DFT results

In2ZnLa in Cmcm / r2SCAN / reflectivity (450 nm) 61 % / reflectivity (550 nm) 61 % / reflectivity (633 nm) 59 % / reflectivity (650 nm) 59 %
Ag2CrO4 in Fddd / r2SCAN / r2SCAN gap without SOC 0.73 eV [experimental value: Ag2CrO4 (orthorhombic, Pnma): band gap = 1.74 eV (powder, UV-vis diffuse reflectance)]
antiperovskite SnCa3O in Pm-3m, H_i / r2SCAN with HSE06 band edges / unpaired electron number in the q = +1 state 0.00 / unpaired electron number in the q = 0 state 1 / unpaired electron number in the q = -1 state 0.00
Hf2Mg3 (11-20) in R-3m, film 9.5 angstroms in thickness / LDA / average DOS within approximately ±0.2 eV of the Fermi level 0.779 states/eV per atom